Simulation summary

According to revPBE+D3, PrAlO3 [R-3c] has an isotropic shear modulus of 116 GPa, an isotropic Young's modulus of 289 GPa, an isotropic Poisson's ratio of 0.246, an elastic constant C11 of 345 GPa, an elastic constant C12 of 129 GPa and an elastic constant C13 of 90.5 GPa.

According to SCAN, langasite-type CTGS has an isotropic shear modulus of 40.7 GPa, an isotropic Young's modulus of 109 GPa, an isotropic Poisson's ratio of 0.343, an elastic constant C11 of 166 GPa, an elastic constant C12 of 84.3 GPa and an elastic constant C13 of 81.3 GPa. As measured, Ca3Ga3TaSi2O14 (P321) has a C11 of 152 GPa (langasite type, single crystal, 298 K, resonance-antiresonance), a C12 of 75.2 GPa (impedance and pulse-echo) and a C13 of 85.5 GPa (impedance and pulse-echo).

According to revPBE+D3, monoclinic B4C (boron carbide) [#8] has an isotropic shear modulus of 203 GPa, an isotropic Young's modulus of 476 GPa and an isotropic Poisson's ratio of 0.173. Measurements on B4C (R-3m) find a shear modulus of 188 GPa (ceramic, hot pressed, 21.7 wt% C), a Young's modulus of 440 GPa and a Poisson's ratio of 0.21 (reinforcement particles).

According to vdW-DF-cx, chalcopyrite zinc tin arsenide has an isotropic shear modulus of 31.4 GPa, an isotropic Young's modulus of 80.1 GPa, an isotropic Poisson's ratio of 0.275, an elastic constant C11 of 85.8 GPa, an elastic constant C12 of 46.1 GPa and an elastic constant C13 of 45.6 GPa. Measurements on it find a Young's modulus of 97.7 GPa.